{"compound": "barium zinc bromide (BaZnBr4)", "space_group": "I41/a", "method": "a hybrid's calculation of manganese's light (HSE06 ΔSCF on r²SCAN+U's structure, scaled to measurement)", "luminescence energy of divalent manganese [eV]": 2.29}
{"compound": "defect chalcopyrite cadmium aluminum selenide", "system": "ion: Mn2+", "method": "a hybrid's calculation of manganese's light (HSE06 ΔSCF on r²SCAN+U's structure, scaled to measurement)", "luminescence energy of divalent manganese [eV]": 2.15}
{"compound": "CdClF", "space_group": "P4/nmm", "system": "ion: Mn2+", "method": "a hybrid's calculation of manganese's light (HSE06 ΔSCF on r²SCAN+U's structure, scaled to measurement)", "luminescence energy of divalent manganese [eV]": 1.95}
{"compound": "anhydrite (calcium sulphate)", "space_group": "Cmcm", "method": "a hybrid's calculation of manganese's light (HSE06 ΔSCF on r²SCAN+U's structure, scaled to measurement)", "luminescence energy of divalent manganese [eV]": 2.56}
{"compound": "K-struvite (KMgPO4·6H2O)", "method": "a hybrid's calculation of manganese's light (HSE06 ΔSCF on r²SCAN+U's structure, scaled to measurement)", "luminescence energy of divalent manganese [eV]": 1.68}
{"compound": "perovskite KMgF3", "space_group": "Pm-3m", "method": "a hybrid's calculation of manganese's light (HSE06 ΔSCF on r²SCAN+U's structure, scaled to measurement)", "luminescence energy of divalent manganese [eV]": 2.09}
{"compound": "strontium calcium zinc fluoride (SrCaZnF6)", "space_group": "Cmc21", "method": "a hybrid's calculation of manganese's light (HSE06 ΔSCF on r²SCAN+U's structure, scaled to measurement)", "luminescence energy of divalent manganese [eV]": 2.00}